DFT results

[r2SCAN+rVV10] SbAsTe3 [P3_1]: formation energy = 0.0 eV per atom
[r2SCAN meta-GGA] MoMnGaC [P6_3mc]: density = 7.86 g/cm³, energy above competing phases = 54 meV/atom, cohesive energy = 4.97 eV/atom, states at Fermi level = 0.44 per eV per atom
[r2SCAN, of the electrons alone, at long wavelengths] Cs2Hf2TaF15 [P4/m]: refractive index = 1.344, birefringence = 0.014
[DFT (PBEsol)] C40 chromium disilicide (remark: without LO-TO splitting): highest zone-center phonon = 483 cm⁻¹; vs measured: highest zone-centre phonon = 456 cm⁻¹ (single crystal, 295 K, circularly polarised Raman)
[r2SCAN meta-GGA] SnGe3 [P63mc], P substituting for Ge (next to 3 Ge and 1 Sn), 1 in 24 (remark: doubtful): net spin moment of the cell = 0.223 μB, largest spin moment on one atom = 0.031 μB
[r2SCAN meta-GGA] YCuIn [P-62m], spin-restricted: density = 7.07 g/cm³, cohesive energy = 3.97 eV/atom, states at Fermi level = 0.37 per eV per atom
[PET-MAD-S 1.6 (machine-learned potential)] vanadium (V) [Im-3m], (001) in-plane biaxial strain of -1%: energy relative to the unstrained cell = 1.545 meV/atom, mean in-plane stress, positive in tension = -1.827 GPa
[HSE06 hybrid DFT] GeOsS [Pmn21]: calculated band gap = 1.0 eV
[linear response in LDA] Sc2Zr2MoTc7 [R3m]: largest Stoner factor = 0.48
[r2SCAN+rVV10] Ca4BiBr5 [Cmmm]: magnetic moment = 0.0 μB per atom
[time-dependent LDA] Cs2MgSiCl6 [Fm-3m]: main peak of electron energy loss by TDDFT = 21.3 eV
[PBEsol+D3] ordered InTe0.5Se0.5 [P6_3mc], two-dimensional crystal, 1 ML: cleavage energy = 0.4 J/m²
[r2SCAN+U] LiNi2O4 [Imma]: formation energy = -1.2 eV per atom
[r2SCAN meta-GGA] VMnCo2As2 [I-42d]: largest atomic moment = 3.71 μB, magnetisation = 0.56 T, size of the spin polarisation at Fermi level = 100 %, lead of parallel spins over the best other order = 65 meV per magnetic atom
[DFT (PBE)] Zr3Si [Pm-3m], using the Zr3Al cell parameters: density of states within about 0.2 eV of the Fermi level = 1.025 states/eV per atom, mean Fermi velocity = 3.516 10⁵ m/s
[r2SCAN+rVV10] PdPtTe2 [R3m]: magnetic moment = 0.0 μB per atom
[r2SCAN meta-GGA] LaCo3 [P6_3/mmc]: density = 7.23 g/cm³, cohesive energy = 4.56 eV/atom, states at Fermi level = 0.75 per eV per atom
[PET-OMat-S (machine-learned potential)] lead (Pb) [Fm-3m]: volume = 33 Å³ per atom; vs measured: volume = 30.32 Å³/atom (diffraction)
[r2SCAN meta-GGA] cesium metaphosphate (CsPO3) [Pnma]: calculated band gap = 5.6 eV
[r2SCAN meta-GGA] CaRh3Si2 [Imma], spin-restricted: bulk modulus = 166 GPa
[r2SCAN meta-GGA] MgTi3CN3 [Pm-3m]: density = 4.78 g/cm³, energy above competing phases = -13 meV/atom, cohesive energy = 6.26 eV/atom, states at Fermi level = 0.15 per eV per atom
[HSE06 hybrid DFT] RbTaF6 [R-3]: formation energy = -3.4 eV per atom
[r2SCAN+rVV10] cesium tetrabromopalladate(II) (Cs2PdBr4) [P4/mmm] (remark: with a line 88% as strong at 122 cm⁻¹): frequency of the strongest Raman line = 182 cm⁻¹
[r2SCAN meta-GGA] CuHgSCl [P2/m]: density = 6.25 g/cm³, energy above competing phases = 3 meV/atom, cohesive energy = 2.65 eV/atom; vs measured: CuHgSCl (orthorhombic): density = 6.16 g/cm³ (295 K, calculated from X-ray cell)
[r2SCAN+D4] BiCl2F [Pnma]: magnetic moment = 0.0 μB per atom
[r2SCAN+U] Mn2O3(OH) [P2_1/m]: largest atomic moment = 3.32 μB, magnetisation = 0.00 T, lead of parallel spins over the best other order = -1 meV per magnetic atom
[DFT (PBEsol)] MoNiP8 [P-31c], wavelength: 633, thickness: 10: yellowness b* = 1, chroma C* = 1, share of sunlight that a flat surface absorbs = 45 %, transmittance of daylight through a film 10 nm thick = 17 %, width of the hyperbolic range of photon energy = 0.00 eV, contrast of the reflectance between polarisations at 633 nm = 4 points
[r2SCAN+D3(BJ)] ordered W0.5Mo0.5Te2 [Pmn2_1], two-dimensional crystal, 1 ML: cleavage energy = 0.4 J/m²
[r2SCAN meta-GGA] Y2CuO4 [I4/mmm]: calculated least direct gap = 1.10 eV
[HSE06 hybrid DFT] defect chalcopyrite CdAl2S4 [I-4]: magnetic moment = 0.0 μB per atom
[DFT (PBEsol)] B1 magnesium oxide, (111) in-plane biaxial strain of -3.6%: volume = 9 Å³ per atom; vs measured: unstrained MgO (Fm-3m): volume = 9.33 Å³/atom (298 K, diffraction)
[r2SCAN+D4] scandium thiophosphate (ScPS4) [P-1] (remark: without LO-TO splitting): highest zone-center phonon = 608 cm⁻¹